First-principles data

AlIrPdZr (F-43m, cubic) | mBEEF | V/N 15.9 Å^3/atom
AlCrS4Zn (Imma, orthorhombic), calculated at 600 K | DFT-r2SCAN | cutoff frequency for 50% of the phonon heat transport 60 1/cm | cutoff frequency for 90% of the phonon heat transport 163 1/cm
VPd5 (Cmmm) | PET-OMat-S (machine-learned potential) | Voigt–Reuss–Hill shear modulus 71.89 GPa | Hill-averaged Young's modulus 189.4 GPa | Poisson's ratio from the Hill-averaged bulk and shear moduli 0.318 | longitudinal sound velocity v_l (polycrystalline) 4.979 km/s | polycrystalline transverse sound velocity 2.574 km/s | Debye temperature from elastic wave velocities 348.9 K
MgO6Zn5 (P-3m1, trigonal), +0.5% [0001] uniaxial strain | DFT-r2SCAN | total (electronic + ionic) dielectric constant 21.3
CaNi6Sb4 (P-6m2, hexagonal) | DFT-r2SCAN | formation energy -0.25 eV atom⁻¹
zirconium ditelluride (ZrTe2) (P-31c, trigonal) | r2SCAN+D4 | sliding energy barrier 0.22 meV/Å² | sliding barrier ΔE_slide (larger value if there are two inequivalent gaps) 0.22 meV/Å²
CuLa3S7Si (P63, hexagonal), Mg atom occupying a La lattice site, at the chemical potential limit most favorable to the defect | r2SCAN with HSE06 band edges (remark: further charges may be stable) | formation energy for E_F in the middle of the band gap 0.98 eV
Ge2Ru2Sm (I4/mmm, tetragonal) | DFT-r2SCAN (remark: metallic, and in good metals electrons carry most of the heat) | bulk modulus divided by modulus of rigidity 2.04 | v_l 5.04 km/s | v_t 2.74 km/s | Debye sound velocity v_D 3.06 km/s | characteristic Debye temperature Θ 348 K | κ_ph,min 0.85 W/(m·K)
Br8Li2SnTh (P-1, triclinic) | r2SCAN+rVV10 | energy above hull (E_hull) 60 meV per atom | cohesive energy per atom 3.63 eV atom⁻¹ | calculated density 4.35 g/cm³ | formation energy with SOC -1.546 eV atom⁻¹
BBi3O9Te (P63, hexagonal), calculated at 300 K | DFT-r2SCAN | cubic anharmonic force as a percentage of the harmonic force at classical thermal displacements 13 | four-phonon scattering as a percentage of all scattering of heat-carrying phonons 8 | percentage of lattice thermal conductivity from wave-like tunnelling 17
barium zinc fluoride (BaZnF4) (Pnma, orthorhombic) | DFT-r2SCAN | average QTAIM atomic volume of Ba 23.5 Å3 | average QTAIM atomic volume of Zn 8.6 Å3 | average QTAIM atomic volume of F 14.1 Å3
CrO6RhSn(001) surface (P42nm, tetragonal), terminated by a half-occupied layer of CrO2, with SnO2 beneath and, on the other side, terminated by a half-occupied layer of CrO2, with RhO2 beneath | DFT-r2SCAN | surface energy averaged over both terminations 2.00 J/m^2 | mean direction-averaged surface stress (tensile positive) 0.3 N/m
BCo2IrSc (P4/mmm, tetragonal) | DFT-r2SCAN | shear elastic modulus 92.6 GPa | Young modulus 236 GPa | transverse contraction ratio 0.27 | calculated density 9.71 g/cm³ | K 173 GPa | universal anisotropy index (5G_V/G_R + K_V/K_R − 6) 0.75
As2KNaPd (Cmcm, orthorhombic) | DFT-HSE06 | theoretical electronic band gap 1.36 eV
Au2In2NiPdZr2 (P-4m2, tetragonal) | DFT-r2SCAN | Zr–Au nearest-neighbor distance 2.83 Å | Zr–Ni nearest-neighbor distance 2.83 Å | Au–In nearest-neighbor distance 2.85 Å | Ni–In nearest-neighbor distance 2.85 Å | Pd–In nearest-neighbor distance 2.88 Å
BaCuF6Pd (C2, monoclinic) | DFT-r2SCAN | electron band mass 30.00 m_0
As3PbPd4Sr2 (P-4m2, tetragonal), (110) in-plane biaxial strain of -0.75% | DFT-r2SCAN | V/N 21.1 Å^3/atom
chkalovite (BeNa2O6Si2) | DFT-r2SCAN | energy above hull (E_hull) 0.0 meV per atom | cohesive energy per atom 5.74 eV atom⁻¹ | calculated density 2.71 g/cm³ [lab value: density 2.662 g/cm³ (chkalovite, measured specific gravity)]
S3Sb3Se (P-1, triclinic) | r2SCAN+rVV10 | calculated density 4.64 g/cm³ | decomposition energy (negative if stable) 97 meV per atom | cohesive energy per atom 3.10 eV atom⁻¹ | density of states at the Fermi level 0.16 per eV per atom
LuMn0.25V0.75O3 (Pnma, orthorhombic), random solid solution | r2SCAN+U | V/N 11.0 Å^3/atom
Cd2PbRb2S4 (C2/m, monoclinic) | PET-MAD-S 1.6 (machine-learned potential) | wavenumber of the lowest-lying optical phonon at the Brillouin zone centre (negative if imaginary) 30.08 1/cm
PbS8SnW2 (P1, triclinic) | r2SCAN+rVV10 | theoretical electronic band gap 0.00 eV
AgTe2 (Pa-3, cubic) | r2SCAN+rVV10 | V/N 28.1 Å^3/atom
Ge4Ir (P3121, trigonal) | DFT-r2SCAN | Ir-projected ⟨ω_ph⟩ 139 1/cm | Ge-projected ⟨ω_ph⟩ 165 1/cm
MgPt5Au2 (I4/mmm) | DFT-r2SCAN | ε_2^inter(0.5 eV) 94 | ε_2^inter(0.75 eV) 82 | ε_2^inter(1 eV) 68 | ε_2^inter(1.25 eV) 52 | ε_2^inter(1.5 eV) 40 | ε_2^inter(2 eV) 25
GaIrRuTi (F-43m, cubic) | PBEsol+DMFT | max. long-lived d moment (PM state) 0.050 μB | maximum instantaneous local moment of a d shell 1.498 μB
SrMnN3 (Cmcm) | DFT-r2SCAN | ε_2^inter(3 eV) 8.4 | ε_2^inter(5 eV) 2.8
Rb2K5Au3O2 (I4/mmm) | DFT-r2SCAN | formation energy -0.73 eV atom⁻¹
HSTb (P-6m2, hexagonal) | DFT-r2SCAN | V_zz at the H nucleus -0.55 ×10²¹ V/m² | EFG asymmetry parameter η at the H site 0.00 | modulus of the hydrogen nuclear quadrupole coupling e²Qq/h 0.038 MHz | highest nuclear quadrupole resonance frequency of hydrogen 0.029 MHz | V_zz at the S nucleus 1.56 ×10²¹ V/m² | EFG asymmetry parameter η at the S site 0.00
manganese(II) phosphate fluoride (Mn2(PO4)F) (C2/c, monoclinic) | r2SCAN+U | V/N 12.0 Å^3/atom [lab value: volume 11.56 Å³/atom (diffraction)]
GaPd14Sn (P4/mmm, tetragonal) | DFT-r2SCAN | average imaginary part of the interband relative permittivity (800–2500 nm) 46
FeRu2V5 (I4/mmm, tetragonal) | mBEEF | N(E) within ~0.2 eV of E_F 0.713 states/eV per atom